Computed values

Formula & Symmetry & Case & Functional & Remark & Cell volume per atom [Å³/atom] & expt. \\
\hline
Sc2CPo & P6_3/mmc & - & DFT-r2SCAN & - & 19.1 & - \\
La2Mo2C3 & C2/m & - & PET-MAD-S 1.6 (machine-learned potential) & - & 16.6 & - \\
InN & F-43m & -1% uniaxial strain along [110] & DFT (LDA) & - & 15.1 & unstrained InN (P63mc): volume = 15.39 Å³/atom (diffraction) \\
Ti3CoNi2 & P4/mmm & - & DFT-r2SCAN & - & 13.4 & - \\
ordered Sr0.75Ca0.25 & Pm-3m & - & DFT-r2SCAN & - & 53.2 & - \\
Co3RhSn3Ge3Te6 & R-3 & - & DFT-r2SCAN & - & 22.9 & - \\
Cd3SSeTe & P3m1 & - & DFT-PBEsol & - & 22.9 & - \\
La2EuRhPt2Pb3 & Amm2 & - & DFT-r2SCAN & - & 24.4 & - \\
Pb3O2Br2 & C2/m & - & MACE-MPA-0 (machine-learned potential) & - & 27.6 & Pb3O2Br2 (Pnma): volume = 25.20 Å³/atom (diffraction) \\
Ba2MnTeO6 & I4/mmm & - & SevenNet-l3i5 (machine-learned potential) & not the ground state & 14.5 & Ba2MnTeO6 (Fm-3m): volume = 13.84 Å³/atom (100 K, diffraction) \\
LaSc2NbS6 & C2/m & - & r²SCAN+rVV10 & - & 20.8 & - \\
MnP-type tungsten phosphide & Pnma & +0.75% uniaxial strain along [010] & DFT-r2SCAN & - & 14.6 & unstrained WP (Pnma): volume = 14.39 Å³/atom (diffraction) \\
TiZn16 & Cmcm & - & DFT-r2SCAN & - & 14.4 & volume = 15.28 Å³/atom (diffraction) \\
C10H8N2S2 & C222_1 & - & r²SCAN+rVV10 & - & 10.7 & volume = 11.14 Å³/atom (120 K, diffraction) \\
AcCoN3 & C2/m & - & DFT-r2SCAN & - & 16.8 & - \\
YTiNbO6 & Pna2_1 & - & DFT-r2SCAN & - & 11.7 & - \\